Experimental results

| compound | conventional cell volume, experimental |
|---|---|
| FeZr2 (Al2Cu type, I4/mcm, Z = 4) | 228.1 Å³, or 19.01 Å³ per atom |
| Na3FeO3 (P21/c, 28 atoms per cell, diffraction) | 384.5 Å³, or 13.73 Å³ per atom |
| Zr4Co2N (eta (filled Ti2Ni type), Fd-3m, 112 atoms per cell) | 1798 Å³, or 16.05 Å³ per atom |
| Ta (bcc, Im-3m, 2 atoms per cell) | 36.17 Å³, or 18.08 Å³ per atom |
| CaK2P4O12 (I-4, 38 atoms per cell) | 536.8 Å³, or 14.13 Å³ per atom |
| C4H7O4N (P21, 32 atoms per cell, 100 K, diffraction) | 263.5 Å³, or 8.23 Å³ per atom |
| Li2B4O7 (diomignite, I41cd, 104 atoms per cell, natural mineral) | 921.8 Å³, or 8.86 Å³ per atom |
| K9Eu3Si12O32F2 (P-1, Z = 1, 296 K, diffraction) | 888.4 Å³, or 15.32 Å³ per atom |
| Sm2O3 (cubic C-type (bixbyite), Ia-3, Z = 16) | 1302 Å³, or 16.28 Å³ per atom |
| C12H24Br2N6S3Zn (R3, hexagonal axes, Z = 3, 296 K, diffraction) | 1622 Å³, or 11.27 Å³ per atom |
| TaIr3 (Pm-3m, 4 atoms per cell, diffraction) | 58.68 Å³, or 14.67 Å³ per atom |
| VIn2O5 (Pnma, Z = 4, diffraction) | 371.7 Å³, or 11.62 Å³ per atom |
| Nb2CS2 (R-3m, hexagonal axes, Z = 3, diffraction) | 236.4 Å³, or 15.76 Å³ per atom |
| Mg3Bi2 (hexagonal, P-3m1, Z = 1) | 139.9 Å³, or 27.97 Å³ per atom |
| ZnSiO3 (ilmenite, R-3, hexagonal axes, Z = 6) | 268.4 Å³, or 8.95 Å³ per atom |
| YbAgSn (P-6m2, 9 atoms per cell, diffraction) | 216.2 Å³, or 24.03 Å³ per atom |